Calculated properties

HfS₂ (Fd-3m) / HSE06 hybrid DFT / calculated electronic band gap 1.43 eV; vs observed: HfS2 (1T layered, P-3m1): band gap = 2.0 eV